Calculated properties

Compound  Symmetry  Case  Method  Remark  Result  measured
NiTlSe  C2/m  on the lattice of PtTlSe  PBEsol+DMFT  -  linear specific heat coefficient γ 3.288 mJ/(mol K²)  -
CoNi4Be5  No. 166  double counting: fixed, bands: r2scan, kelvin: 600  r2SCAN+DMFT at 600 K with a fixed double counting  -  relative DMFT spectral weight of the magnetic ions at the poorer gap edge (taken as 0 for no gap or a gap set by a wide band) 0.00 %; electronic heat capacity coefficient by DMFT 5 mJ/(mol K²)  -
NaInTe2  No. 140  -  r2SCAN+rVV10, harmonic, at constant volume  -  r2SCAN harmonic phonon heat capacity at 298 K 97.6 J/(mol K)  -
Ni5Cu2Al  No. 55  -  r2SCAN  -  ΔE_hull 75 meV per atom; cohesive energy (E_coh) 4.47 eV per atom; Fermi-level density of states 0.67 per eV per atom; Sommerfeld constant without mass enhancement 12.64 mJ/(mol K²); density 8.50 g/cm^3  -
ScPt2Sn  No. 194  -  r2SCAN  -  ΔE_hull 16 meV per atom; cohesive energy (E_coh) 5.67 eV per atom; Fermi-level density of states 0.40 per eV per atom; Sommerfeld constant without mass enhancement 3.76 mJ/(mol K²); density 12.33 g/cm^3; heat of formation with spin-orbit effects included -0.985 eV per atom  -
Cr2NiIr5  I4/mmm  -  PBEsol+DMFT  -  linear specific heat coefficient γ 51.344 mJ/(mol K²)  -
TaRhPt  Imm2  -  PBEsol+DMFT  -  linear specific heat coefficient γ 4.722 mJ/(mol K²)  -
Sr2IrSi  No. 160  -  r2SCAN+rVV10  -  ΔE_hull 17 meV per atom; cohesive energy (E_coh) 4.66 eV per atom; Fermi-level density of states 0.81 per eV per atom; Sommerfeld constant without mass enhancement 7.68 mJ/(mol K²); density 5.30 g/cm^3; heat of formation with spin-orbit effects included -0.578 eV per atom  -
Sr2TiNbO6  I4/m  -  PBEsol  -  lowest q = 0 optical phonon frequency ν_opt (minus sign if imaginary) 23.51 cm-1; mean linear thermal expansivity at 300 K 9.451 10⁻⁶/K; linear thermal expansivity normal to the c-axis at 300 K 13.63 10⁻⁶/K; c-axis coefficient of thermal expansion (CTE) at 300 K 1.101 10⁻⁶/K; average Grüneisen parameter at 300 K 1.853; Cp (300 K) 205.8 J/(mol K)  -
LiCa6Ni2  No. 71  -  PBEsol+DMFT at 600 K with a fixed double counting  -  relative DMFT spectral weight of the magnetic ions at the poorer gap edge (taken as 0 for no gap or a gap set by a wide band) 0.00 %; electronic heat capacity coefficient by DMFT 15.84 mJ/(mol K²)  -
CsCl-type RuAl  -  -  r2SCAN  -  heat capacity at constant volume (50 K) 6.8 J/(mol K); heat capacity at constant volume (100 K) 22.0 J/(mol K); heat capacity at constant volume (200 K) 38.6 J/(mol K); heat capacity at constant volume (298 K) 44.2 J/(mol K); heat capacity at constant volume (600 K) 48.4 J/(mol K); heat capacity at constant volume (1000 K) 49.4 J/(mol K)  -
YNiPb  No. 62  -  r2SCAN  -  S_vib at 50 K 18.3 J/(mol K); S_vib at 100 K 50.4 J/(mol K); S_vib at 200 K 95.4 J/(mol K); S_vib at 298 K 123.9 J/(mol K); S_vib at 600 K 175.5 J/(mol K); S_vib at 1000 K 213.6 J/(mol K)  -
Fe-doped NiSb (Fe on 4/10 Ni sites)  -  -  r2SCAN  it fails the test of stability  excess volume relative to the pure elements -15.61 %; enthalpy of formation -0.0826 eV/atom; energy above the convex hull of competing phases 0.0853 eV/atom  -
Ag2Au5Zn4  No. 2  -  r2SCAN  -  ΔE_hull 85 meV per atom; cohesive energy (E_coh) 2.72 eV per atom; Fermi-level density of states 0.26 per eV per atom; Sommerfeld constant without mass enhancement 6.7 mJ/(mol K²); density 12.74 g/cm^3; heat of formation with spin-orbit effects included -0.107 eV per atom  -
ordered AgGa0.5Al0.5O2  No. 82  -  r2SCAN  -  S_vib at 50 K 16.8 J/(mol K); S_vib at 100 K 39.2 J/(mol K); S_vib at 200 K 75.6 J/(mol K); S_vib at 298 K 104.0 J/(mol K); S_vib at 600 K 164.0 J/(mol K); S_vib at 1000 K 212.4 J/(mol K)  -
ordered In0.6Ga0.4  No. 15  -  r2SCAN  -  cohesive energy (E_coh) 2.53 eV per atom; Fermi-level density of states 0.39 per eV per atom; Sommerfeld constant without mass enhancement 0.91 mJ/(mol K²); density 6.76 g/cm^3  -
Hf5MnSb2  No. 140  (101)-oriented surface, 7.3 Å thick layer  PBEsol+DMFT  -  linear specific heat coefficient γ 15.568 mJ/(mol K²)  -
Y2Co(SO4)2(TeO3)2  No. 2  -  r2SCAN+U  -  heat capacity at constant volume (50 K) 76 J/(mol K); heat capacity at constant volume (100 K) 176 J/(mol K); heat capacity at constant volume (200 K) 298 J/(mol K); heat capacity at constant volume (298 K) 370 J/(mol K); heat capacity at constant volume (600 K) 464 J/(mol K); heat capacity at constant volume (1000 K) 500 J/(mol K)  -
Sr2Eu2SnF10  No. 139  -  r2SCAN  -  ΔE_hull 118 meV per atom; cohesive energy (E_coh) 5.12 eV per atom; Fermi-level density of states 0.22 per eV per atom; Sommerfeld constant without mass enhancement 7.7 mJ/(mol K²); density 5.35 g/cm^3; heat of formation with spin-orbit effects included -3.784 eV per atom  -
Co5Ge3  No. 193  -  PBEsol+DMFT  -  linear specific heat coefficient γ 59.656 mJ/(mol K²)  -
Zr5Bi3N  No. 193  -  r2SCAN  -  ΔE_hull 65 meV per atom; cohesive energy (E_coh) 5.19 eV per atom; Fermi-level density of states 0.68 per eV per atom; Sommerfeld constant without mass enhancement 14.40 mJ/(mol K²); density 9.66 g/cm^3; heat of formation with spin-orbit effects included -0.699 eV per atom  -
Ti2AgAu  No. 10  2:2 superlattice  PBEsol+DMFT  -  linear specific heat coefficient γ 27.656 mJ/(mol K²)  -
cristobalite-type BPO4  -  at a pressure of 4 GPa  PET-OMAD-S (machine-learned potential)  -  lowest q = 0 optical phonon frequency ν_opt (minus sign if imaginary) 247.4 cm-1; mean linear thermal expansivity at 300 K 7.869 10⁻⁶/K; average Grüneisen parameter at 300 K 0.686; Cp (300 K) 78.84 J/(mol K); S at 298.15 K 62.52 J/(mol K)  BPO4 (I-4) at ambient pressure: linear thermal expansion coefficient = 9.4 10⁻⁶/K (powder, 298 to 1173 K, high-temperature X-ray diffraction)
U3Tl2Po6  No. 12  -  r2SCAN+rVV10  -  ΔE_hull 26 meV per atom; cohesive energy (E_coh) 3.99 eV per atom; Fermi-level density of states 0.49 per eV per atom; Sommerfeld constant without mass enhancement 12.8 mJ/(mol K²); density 9.08 g/cm^3; heat of formation with spin-orbit effects included -0.483 eV per atom  -
Cu3V4Te8  R3m  -  r2SCAN  -  ΔE_hull 49 meV per atom; cohesive energy (E_coh) 3.63 eV per atom; Fermi-level density of states 0.60 per eV per atom; Sommerfeld constant without mass enhancement 21.3 mJ/(mol K²); density 6.40 g/cm^3; heat of formation with spin-orbit effects included -0.387 eV per atom  -
Ti6NiC4  No. 63  -  r2SCAN  -  ΔE_hull 18 meV per atom; cohesive energy (E_coh) 6.60 eV per atom; Fermi-level density of states 0.31 per eV per atom; Sommerfeld constant without mass enhancement 8.0 mJ/(mol K²); density 5.14 g/cm^3  -
CsHSO4  P21/c  -  r2SCAN  -  S_vib at 50 K 33.6 J/(mol K); S_vib at 100 K 72.8 J/(mol K); S_vib at 200 K 126.0 J/(mol K); S_vib at 298 K 165.2 J/(mol K); S_vib at 600 K 252.0 J/(mol K); S_vib at 1000 K 328.3 J/(mol K)  -
Ta4CoP  No. 97  -  PBEsol+DMFT  -  linear specific heat coefficient γ 5.550 mJ/(mol K²)  -
Sr5Sb3  No. 193  -  r2SCAN+rVV10  -  heat capacity at constant volume (50 K) 111.2 J/(mol K); heat capacity at constant volume (100 K) 168.0 J/(mol K); heat capacity at constant volume (200 K) 190.4 J/(mol K); heat capacity at constant volume (298 K) 195.2 J/(mol K); heat capacity at constant volume (600 K) 198.4 J/(mol K); heat capacity at constant volume (1000 K) 199.2 J/(mol K)  -
Ba2LaAsO6  No. 225  -  PBEsol, harmonic  -  PBEsol first phonon gap edge ratio (upper/lower, 1 if gapless) 1.28; harmonic ZPVE at the GGA-PBEsol level 53.9 meV per atom; S_vib (298 K, PBEsol) 257 J/(mol K); octahedral rotation mode frequency in PBEsol (negative values denote imaginary frequencies) 33 cm-1  -
Mg4Pd3Pt  No. 166  -  r2SCAN  -  ΔE_hull 1 meV per atom; cohesive energy (E_coh) 3.88 eV per atom; Fermi-level density of states 0.36 per eV per atom; Sommerfeld constant without mass enhancement 6.80 mJ/(mol K²); density 8.13 g/cm^3; heat of formation with spin-orbit effects included -0.759 eV per atom  -
ScMo6S8  P1  -  r2SCAN  -  ΔE_hull 0.0 meV per atom; cohesive energy (E_coh) 5.11 eV per atom; Fermi-level density of states 0.51 per eV per atom; Sommerfeld constant without mass enhancement 18.1 mJ/(mol K²); density 5.24 g/cm^3  -